Computed values

formula; symmetry; case; functional; volume [Å³ per atom]; experimental value
CeNi2Ge2; I4/mmm; -; r2SCAN; 16.7; -
bixbyite In2O3; Ia-3; -; r2SCAN; 13.1; volume 12.94 Å³/atom (diffraction)
Ba4Sn3O10; I4/mmm; -; SOGGA; 14.8; -
Cu3Ni; I4/mmm; -; r2SCAN; 11.1; -
MnZnAl2Sb2Te2; R3m; -; r2SCAN+rVV10; 29.4; -
Mn4Co8GaSi3; R-3m; -; r2SCAN; 11.0; -
ordered PdSn0.25Ge0.75; Pm; -; r2SCAN; 17.0; -
Cs2RbSr2Cl7; I4/mmm; -; r2SCAN+rVV10; 36.7; -
Cu6Zn3Ga; P21/m; -; r2SCAN; 12.3; -
AgCuS; P63/mmc; -; HSE03; 16.8; AgCuS (Pmc21): volume 17.58 Å³/atom (13 K, diffraction)
Ca2ZrTiGe2O10; P-1; -; r2SCAN+rVV10; 12.5; -
BaMg2Zn2; Cmmm; -; r2SCAN; 26.0; -
Ca2BiNbO6; C2/m; -2% uniaxial strain along [010]; PBEsol; 13.6; -
ZnBe2S3; Cmc21; -; r2SCAN; 16.0; -
Ba4Cu3Ge20; Pm-3n; -; r2SCANh; 22.5; volume 22.53 Å³/atom (diffraction)
ordered Ga0.8Al0.2Sb0.8As0.2; I-4m2; -; AM05; 27.7; -